Computed values

In the lab, BeP2 (phase not stated) shows a density of 2.49 g/cm³.
Task: estimate the hybrid DFT (HSE06) result for beryllium diphosphide (P21/c, #14).
Answer: lattice constant a 8.174 Å, lattice constant b 6.868 Å, lattice constant c 7.062 Å, density 2.435 g/cm³, mean distance to the nearest neighbour 2.144 Å and β of the conventional cell 102.5 °

Task: estimate the DFT (r2SCAN) result for NiCu4 (P42/m) (at 4 GPa).
Answer: lattice constant a 5.617 Å, lattice constant c 6.957 Å, density 9.467 g/cm³, mean distance to the nearest neighbour 2.476 Å, shortest distance from Ni to its first shell of neighbours 2.474 Å and longest distance from Ni to its first shell of neighbours 2.512 Å

Q: What does DFT (r2SCAN) give for Ta substituting for Cu in delafossite CuAlO2 (R-3m) (11.1% Ta)?
A: The lattice constant a is 2.851 Å, the lattice constant c is 17.24 Å, the mean distance from the doped site to its 2 nearest neighbours is 1.957 Å and the change in volume per atom is 2.203 %.

As measured, LaCuOSe (P4/nmm) has a = 4.067, c = 8.797 Å (diffraction).
Q: What does BLYP give for lanthanum copper oxyselenide (P4/nmm, #129)?
A: The lattice constant a is 4.142 Å and the lattice constant c is 9.153 Å.